DFT results

KCuTe (P63/mmc) by r2SCAN+rVV10 → average volume per atom 27.9 Å³ per atom [experiment: volume = 28.57 Å³/atom (diffraction)]
S$_{2}$SbSc (#1) by HSE06 → average volume per atom 25.3 Å³ per atom
AuCl$_{2}$I$_{2}$Tl (#15) by r2SCAN+rVV10 → average volume per atom 32.3 Å³ per atom
Mo$_{4}$NbTi$_{3}$ (#123) by PET-OMat-S (machine-learned potential) → average volume per atom 16.1 Å³ per atom
alpha-nitrogen (#205), P = 3 GPa by rVV10 → average volume per atom 15.2 Å³ per atom
Al$_{8}$As$_{3}$Sb$_{5}$ (#160) by r2SCAN → average volume per atom 27.0 Å³ per atom
CuSmSn (#186) by r2SCAN → average volume per atom 22.4 Å³ per atom
IrTe2 (P-3m1) by r2SCAN+rVV10 → average volume per atom 24.4 Å³ per atom [experiment: IrTe2 (C2): volume = 23.77 Å³/atom (100 K, diffraction)]